Compound  Space group  System  Method  Remark  Result  measured
tetragonal Ta3Cr  #123  under biaxial strain of -2% in the (100) plane  PET-OMat-S (machine-learned potential)  -  lowest optical phonon at the zone centre (negative if imaginary) 90.66 cm⁻¹  -
rhombohedral ordered Hf1.5Zr1.5N  #155  P = 9 GPa  r2SCAN  -  density of states within about 0.2 eV of the Fermi level 0.691 states/eV per atom  -
Cd4SSeTe2  R3m  -  MACE-MPA-0 (machine-learned potential)  -  lowest optical phonon at the zone centre (negative if imaginary) 23.20 cm⁻¹  -
cubic DyPtSb  #216  -  r2SCAN shifted to the HSE06 gap  4f levels left out  refractive index at long wavelengths 4.00; electronic permittivity 16.0; refractive index at 589 nm 4.83; onset of direct absorption at 1 per μm 0.84 eV; theoretical onset above band gap 0.06 eV; onset of direct absorption at 10 per μm 1.58 eV  -
cubic W  #223  under uniaxial strain of -0.5% in the [110] direction  EAM (force field)  -  lowest optical phonon at the zone centre (negative if imaginary) 88.45 cm⁻¹  -
tetragonal Pd2B  #140  -  PBEsol  -  volume 12 Å³/atom  Pd2B (Pnnm): volume = 12.47 Å³/atom (diffraction)
monoclinic Sc6ZnP2Se3  #12  -  r2SCAN  -  volume 20 Å³/atom  -
C10H24AlNO  P-1  -  r2SCAN+rVV10  -  volume 8 Å³/atom  -
orthorhombic Hf3C  #71  -  Meep, on r2SCAN  -  wire-grid extinction ratio at 248 nm 29.9 dB; wire-grid transmittance at 248 nm 44 %  -
monoclinic Ba3B2Se6  #12  -  r2SCAN+rVV10  -  energy above hull 68 meV/atom; cohesive energy 4.61 eV/atom; density 4.63 g/cm³  -
tetragonal Ba2GaAl4Ge3  #115  -  r2SCAN  -  field gradient Vzz (Ba) -0.97 ×10²¹ V/m²; field gradient's asymmetry (Ba) 0.15; quadrupole coupling size (Ba) 5.51 MHz; highest NQR line (Ba) 2.77 MHz; field gradient Vzz (Ga) -6.76 ×10²¹ V/m²; field gradient's asymmetry (Ga) 0.00  -
orthorhombic Sb2Se3  -  free-standing 2D crystal, 1-layer-thick film  PET-MAD-S 1.6+D3(BJ) (machine-learned potential)  -  cleavage energy 0.4 J/m2  -